Computed values

crystal  space group  system  functional  remark  result  observed
TiSr2O3F2  P4/nmm  Va_O, site 4f at 0.75 0.25 0.29  HSE  further charges may be stable  transition level above valence band (+2/+1) 2.63 eV; transition level below conduction band (+2/+1) 1.33 eV; transition level above valence band (+1/0) 3.29 eV; transition level below conduction band (+1/0) 0.67 eV  -
Cu2EuGe2  I4/mmm  -  r²SCAN  -  permittivity at 633 nm (ε1) 1.9; permittivity at 633 nm (ε2) 13  -
ordered Si0.5Ge0.4Sn0.1  Cm  neutral Sn_Ge (next to 2 Ge, 1 Si and 1 Sn), 30-atom cell, from the pure elements  HSE  doubtful: it includes the strain energy of another functional's geometry  formation energy 0.38 eV  -
α-PbF2  Pnma  electrons in the conduction band  HSE06 + spin-orbit coupling  -  highest power factor over relaxation time (300 K) 16 ×10¹⁰ W/(m K² s); highest power factor over relaxation time (600 K) 42 ×10¹⁰ W/(m K² s); highest power factor over relaxation time (900 K) 61 ×10¹⁰ W/(m K² s)  -
C4H14CoN2O6P2  C2/c  -  HSE  -  calculated band gap 5.35 eV  -
β-Ga2O3  C2/m  Hf_Ga–Be_Ga pair  HSE  -  net spin moment (charge +1) 1 μB; net spin moment (charge 0) 0 μB  -
ordered Mg0.5Zn0.5Se  P3m1  -  PET-OMAD-S (machine-learned potential)  -  lowest optical phonon at the zone centre (negative if imaginary) 48.10 cm⁻¹; mean lattice thermal conductivity at 300 K 9.775 W/(m K); lattice thermal conductivity across the c axis at 300 K 10.30 W/(m K); lattice thermal conductivity along the c axis at 300 K 8.733 W/(m K); mean lattice thermal conductivity at 300 K with a single isotope of each element 10.25 W/(m K)  -
amorphous Nb28.57O71.43  -  Bi_Nb  HSE  this method failed its lab check; a learned potential made the glass  standard deviation over sites of the transition level above valence band (+1/0) 0.54 eV; standard deviation over sites of the transition level above valence band (-1/-2) 0.22 eV; standard deviation over sites of the transition level above valence band (0/-2) 0.29 eV; standard deviation over sites of the transition level above valence band (+1/-2) 0.24 eV  -
FeBaO3  Pm-3m  -0.75% biaxial strain in the (001) plane  r²SCAN  -  volume 12.1 Å³/atom  unstrained FeBaO3 (R3m): volume = 13.08 Å³/atom (293 K, diffraction)
NbOBr3  P-421m  -  r²SCAN+rVV10 shifted to the HSE06 gap  -  refractive index at 589 nm (across c) 2.54; refractive index at 589 nm (along c) 2.26  -
paramelaconite (Cu4O3)  -  at 300 K  r²SCAN  -  cubic forces at classical thermal displacements percent of harmonic 20; four phonon percent of heat carrying phonons scattering 14; tunnelling percent of conductivity 2  -
InMg2AgSe4  Cm  -  HSE06 + spin-orbit coupling  -  undoped conductivity over relaxation time (600 K) 8.7e-05 ×10¹⁸ per Ω m s; undoped conductivity over relaxation time (900 K) 0.0060 ×10¹⁸ per Ω m s  -
Zr8C3N4  C2/m  -  r²SCAN  -  interband ε2 (3 eV) 7.9; interband ε2 (5 eV) 8.1  -
I-42m Cu2ZnSiTe4(110) on Fm-3m Cs2PtCl6(110)  -  -  r²SCAN+rVV10 with HSE06 band edges  -  valence offset (film less substrate) 2.47 eV; conduction offset (film less substrate) 0.19 eV  -
ZrTa5  Cmmm  -  HSE  -  calculated band gap 0.00 eV  -
NbTi2N3  Immm  -  GGA-PBEsol  -  lowest optical phonon at the zone centre (negative if imaginary) 130.4 cm⁻¹  -
(NH4)2CdNi(SCN)6  P21/c  -  r²SCAN+rVV10 shifted to the HSE06 gap  -  refractive index at long wavelengths 1.86; electronic permittivity 3.46; refractive index at 589 nm 1.90; birefringence at long wavelengths 0.158; birefringence at 589 nm 0.171; Abbe number 28  -
Cu4NaSb2  R-3m  -  r²SCAN  -  colour CIELAB (L*) 72; colour CIELAB (a*) -1; colour CIELAB (b*) 0.00; colour CIELAB (C*) 1  -
Zn2Cu5Mg  P4/mmm  -  r²SCAN  -  volume 12.7 Å³/atom  -
Al4Ga4NAs7  R3m  -  PET-OMat-S (machine-learned potential)  -  shear modulus (Hill average) 26.77 GPa; Young's modulus (Hill average) 70.74 GPa; elastic constant C11 96.25 GPa; elastic constant C12 64.12 GPa; elastic constant C13 32.70 GPa; elastic constant C33 143.2 GPa  -
CdZn3Te4  P-43m  Te vacancy  r²SCAN+rVV10 with HSE06 band edges  -  transition level above valence band (+2/0) 0.73 eV; transition level below conduction band (+2/0) 1.31 eV; transition level above valence band (0/-2) 1.53 eV; transition level below conduction band (0/-2) 0.51 eV  -
distorted perovskite HfSrS3  -  -  r²SCAN  -  bulk over shear modulus 1.82; longitudinal sound speed 5.14 km/s; transverse sound speed 2.89 km/s; mean sound speed 3.22 km/s; Debye temperature 336 K; minimum lattice thermal conductivity 0.75 W/(m K)  -
film of antifluorite K2Te(110) on cubic GaAs(110)  -  -  r²SCAN+rVV10  -  work of separation 0.486 J/m²; shortest distance across 2.88 Å; interface dipole -2.20 eV  -
CrMnO4  Cmcm  -  r²SCAN+U  -  magnetisation 0.77 T  Mn0.5Cr0.5O2 (alloy, orthorhombically distorted rutile, CaCl2 type, Pnnm): saturation moment per atom = 0.107 μB